Simulation summary

## BaAu₂GeS₄ in I222, No. 23
derived from perturbation theory for the dielectric response (r2SCAN) results
greatest of the three principal refractive indices: 2.64
mean Born dynamical charge on Ge: 2.74 e

## TiMoN₂ in Imm2, No. 44
r2SCAN results
cell volume per atom: 10 Å3/atom

## cubic antiperovskite Sr₃NAs
GLLB-SC results
calculated band gap E_g: 2.0 eV

## pyrite-type MgSe₂
PBEsol results
electron effective mass m*: 0.61 m₀

## AlInZr2N4 in Cmmm
PBEsol results
calculated band gap E_g: 0.0 eV

## MnCoGa₂ in I4/mmm, No. 139
r2SCAN results
remark: the magnetic order is undecided
magnetic moment per atom: 0.0 μ_B/atom
expt.: MnCoGa2 (Fm-3m): saturation moment per atom = 0.335 μB (5 K, magnetometry)

## La₂AlCrO₆ in Fm3̄m, No. 225
r2SCAN results
calculated band gap E_g: 2.3 eV

## D022 TiAl3 in I4/mmm, +1% uniaxial strain along [110]
PBEsol results
electron-phonon coupling strength λ: 0.167
average distance an electron travels between collisions at 300 K: 14.56 nm